Calculated properties

compound  space group  case  lab value  functional  computed energy gap [eV]
Ca₂Ti₂SnSiO₁₀  C2  (010)-plane biaxial strain: +2.25%  -  HSE06  4.3
Ag4Al7  C2/m  (001) surface, 13.1 Å film  -  HSE06  0.0
ordered Na₀.₅Li₀.₅O  P6̄m2  -  -  HSE06  3.9
Ca2SeAt2  R-3m  -  -  HSE06  3.3
AgCu5F12  P-1  -  -  r2SCAN+U  1.2
monoclinic Nb₆C₅  -  -  Nb6C5 (phase not stated): band gap = 0 eV (a metal, no gap)  PBEsol  0.0
rock-salt ZrN  Fm3̄m  -  band gap = 0 eV (a metal, no gap)  PBEsol  0.0
Ba₂CuNpS₅  Cmc2₁  -  -  r2SCAN+rVV10  0.4
KTlSn  C2/m  -  -  HSE06  0.0
Na3Sr2PaSe6  C2/m  -  -  HSE06  2.9
Cs₂CuF₆  I4/mmm  -  -  HSE06  2.0
La3BiNTe  P21/m  -  -  HSE06  0.0
BeCd₂Te₂Se  Cm  cell parameters taken from BeZn₂Te₂Se  -  HSE12  2.0
SrCaPd₂Al₄Si₂  C2  (100)-plane biaxial strain: -2.4%  -  HSE03+SOC  0.0
C₈H₁₀F₃N₃O₄  P1  -  -  r2SCAN+rVV10  4.4
MgHfF₆  R3̄  -  -  HSE06  9.7
LaSc₃Zn₂  P4/mmm  -  -  r2SCAN  0.0
Li₂Th(AsO₄)₂  P2₁/c  -  -  HSE06  6.2
Rb₅Zr₂F₁₃  C2/m  -  -  HSE06  8.4
YScIrCu  F-43m  -  -  r2SCAN  0.0
MgZr₆Sn  P6̄m2  -  -  HSE06  0.0
Eu₂AgTe₄  P4̄m2  -  -  HSE06  0.0
K3IBr2  P-3m1  -  -  HSE06  4.8
Ge2ZnO2BrCl  P-1  -  -  r2SCAN+rVV10  2.7